Calculated properties

| Crystal | Space group | Case | measured | Theory | V/N [Å³/atom] |
|---|---|---|---|---|---|
| tetragonal ordered Ta0.5Nb0.5Co2Al3 | I4/mmm, No. 139 | -0.5% isotropic strain within the (100) plane | - | DFT-HSE06 | 12.8 |
| cubic RhRuSbZn | F-43m, No. 216 | - | - | DFT-r2SCAN | 15.0 |
| orthorhombic Pb6S2SeTe3 | Amm2, No. 38 | - | - | optB86b-vdW | 31.0 |
| tetragonal ordered Rh2NiAl0.5In2.5 | I4/mmm, No. 139 | - | - | DFT-PBEsol | 15.3 |
| SmMgPd | P-62m | - | - | DFT-r2SCAN | 22.3 |
| Rb2O | P42/mnm | - | Rb2O (Fm-3m): volume = 25.52 Å³/atom (diffraction) | DFT-r2SCAN | 30.3 |
| orthorhombic Ir5Ru | Cmmm, No. 65 | - | - | DFT (LDA) | 13.6 |
| In2O3 | C2/m | - | In2O3 (R-3c): volume = 12.61 Å³/atom (diffraction) | DFT-r2SCAN | 12.3 |
| Cs3ZnMn2Cl9 | R3m | - | - | r2SCAN+U+rVV10 | 26.8 |
| triclinic Cl5IIn2Pb | P1, No. 1 | - | - | DFT-r2SCAN | 31.4 |
| rhombohedral NPdTi2 | R3m, No. 160 | - | - | DFT-r2SCAN | 12.7 |
| cubic Na8P4Sn | Fd-3m, No. 227 | - | - | DFT-r2SCAN | 24.2 |
| LaFeZnAl2 | P4/mmm | - | - | DFT-r2SCAN | 19.8 |
| triclinic C12H16NiO2S8 | P-1, No. 2 | - | volume = 12.35 Å³/atom (150 K, diffraction) | rVV10 | 12.1 |
| monoclinic Cl3O10Se2Y5 | C2/m, No. 12 | - | - | DFT-r2SCAN | 16.1 |
| orthorhombic Co2MgNi2Zr | Imm2, No. 44 | SL with (m, n) = (1, 1) | - | rVV10 | 13.6 |